At the PBEsol ΔSCF, scaled to measurement level, Ca$_{2}$SiS$_{4}$ (P2$_{1}$) shows an estimated energy of Ce³⁺'s lowest 4f-5d absorption of 3.01 eV. According to r²SCAN+U ΔSCF, scaled to measurement, Li$_{4}$Ca$_{3}$Ge$_{2}$N$_{6}$ (C2/m) has an estimated energy of Ce³⁺'s lowest 4f-5d absorption of 1.85 eV. According to PBEsol ΔSCF, scaled to measurement, Ca$_{3}$GeSi$_{2}$O$_{9}$ (P$\bar{1}$) has an estimated energy of Ce³⁺'s lowest 4f-5d absorption of 3.66 eV. At the PBEsol ΔSCF, scaled to measurement level, Ba$_{2}$LuH$_{3}$O$_{2}$ (Cccm) shows an estimated energy of Ce³⁺'s lowest 4f-5d absorption of 2.20 eV. At the PBEsol ΔSCF, scaled to measurement level, RbGdO$_{2}$ (R$\bar{3}$m) shows an estimated energy of Ce³⁺'s lowest 4f-5d absorption of 2.37 eV.